{"compound": "CuRhCoHf", "space_group": "Pmmm, orthorhombic", "method": "DFT (r2SCAN)", "E_above_hull [meV per atom]": 86, "atomization energy per atom [eV/atom]": 5.51, "N(E_F) [per eV per atom]": 0.39, "band-structure Sommerfeld coefficient γ_band [mJ/(mol K²)]": 3.64, "volumetric mass density [g/cc]": 12.11, "heat of formation with spin-orbit effects included [eV/atom]": -0.406}
{"compound": "Ba2MgNiIn6", "space_group": "R-3m", "method": "DFT (r2SCAN)", "E_above_hull [meV per atom]": 112, "atomization energy per atom [eV/atom]": 2.86, "N(E_F) [per eV per atom]": 0.40, "band-structure Sommerfeld coefficient γ_band [mJ/(mol K²)]": 9.4, "volumetric mass density [g/cc]": 6.01}
{"compound": "Bi2CoTi4", "space_group": "I4/mcm, tetragonal", "method": "DFT (r2SCAN)", "E_above_hull [meV per atom]": 0.0, "atomization energy per atom [eV/atom]": 4.33, "N(E_F) [per eV per atom]": 0.53, "band-structure Sommerfeld coefficient γ_band [mJ/(mol K²)]": 8.68, "volumetric mass density [g/cc]": 8.18, "heat of formation with spin-orbit effects included [eV/atom]": -0.306}
{"compound": "MoPt2-type Pt2V", "method": "DFT (r2SCAN)", "E_above_hull [meV per atom]": 0.0, "atomization energy per atom [eV/atom]": 5.96, "N(E_F) [per eV per atom]": 0.55, "band-structure Sommerfeld coefficient γ_band [mJ/(mol K²)]": 3.87, "volumetric mass density [g/cc]": 16.79, "heat of formation with spin-orbit effects included [eV/atom]": -0.598, "measured": "formation enthalpy = -111.6 kJ/mol (direct synthesis calorimetry at 1473 K)"}
{"compound": "Pd4SnTe", "space_group": "Cmcm", "method": "DFT (r2SCAN)", "E_above_hull [meV per atom]": 100, "atomization energy per atom [eV/atom]": 4.02, "N(E_F) [per eV per atom]": 0.31, "band-structure Sommerfeld coefficient γ_band [mJ/(mol K²)]": 4.44, "volumetric mass density [g/cc]": 10.4, "heat of formation with spin-orbit effects included [eV/atom]": -0.356}
{"compound": "LaSi5", "space_group": "Immm, orthorhombic", "method": "DFT (r2SCAN)", "E_above_hull [meV per atom]": 220, "atomization energy per atom [eV/atom]": 4.68, "N(E_F) [per eV per atom]": 0.44, "band-structure Sommerfeld coefficient γ_band [mJ/(mol K²)]": 6.30, "volumetric mass density [g/cc]": 4.13}
{"compound": "Zn6ZrMg5", "space_group": "Cmmm, orthorhombic", "method": "DFT (r2SCAN)", "E_above_hull [meV per atom]": 66, "atomization energy per atom [eV/atom]": 2.05, "N(E_F) [per eV per atom]": 0.33, "band-structure Sommerfeld coefficient γ_band [mJ/(mol K²)]": 9.2, "volumetric mass density [g/cc]": 4.79}
{"compound": "WTa3", "space_group": "Cmcm, orthorhombic", "method": "DFT (r2SCAN)", "E_above_hull [meV per atom]": 19, "atomization energy per atom [eV/atom]": 8.00, "N(E_F) [per eV per atom]": 0.89, "band-structure Sommerfeld coefficient γ_band [mJ/(mol K²)]": 8.44, "volumetric mass density [g/cc]": 17.33, "heat of formation with spin-orbit effects included [eV/atom]": -0.042}
{"compound": "La4SiAs2Se", "space_group": "P2/m, monoclinic", "method": "r2SCAN+rVV10", "E_above_hull [meV per atom]": 42, "atomization energy per atom [eV/atom]": 5.51, "N(E_F) [per eV per atom]": 0.13, "band-structure Sommerfeld coefficient γ_band [mJ/(mol K²)]": 2.48, "volumetric mass density [g/cc]": 5.74}
{"compound": "K4CePa3N8", "space_group": "R-3m", "method": "DFT (r2SCAN)", "E_above_hull [meV per atom]": 68, "atomization energy per atom [eV/atom]": 5.29, "N(E_F) [per eV per atom]": 0.59, "band-structure Sommerfeld coefficient γ_band [mJ/(mol K²)]": 22.2, "volumetric mass density [g/cc]": 6.40, "heat of formation with spin-orbit effects included [eV/atom]": -1.273}
{"compound": "InBi3Ba4O12", "space_group": "Im-3m, cubic", "method": "DFT (r2SCAN)", "E_above_hull [meV per atom]": 13, "atomization energy per atom [eV/atom]": 4.63, "N(E_F) [per eV per atom]": 0.08, "band-structure Sommerfeld coefficient γ_band [mJ/(mol K²)]": 4.0, "volumetric mass density [g/cc]": 7.73, "heat of formation with spin-orbit effects included [eV/atom]": -1.980}
{"compound": "GaTa2C", "space_group": "R-3m, rhombohedral", "method": "DFT (r2SCAN)", "E_above_hull [meV per atom]": 108, "atomization energy per atom [eV/atom]": 7.06, "N(E_F) [per eV per atom]": 0.45, "band-structure Sommerfeld coefficient γ_band [mJ/(mol K²)]": 4.20, "volumetric mass density [g/cc]": 12.82, "heat of formation with spin-orbit effects included [eV/atom]": -0.471, "measured": "GaTa2C (P63/mmc): density = 13.01 g/cm³ (X-ray diffraction)"}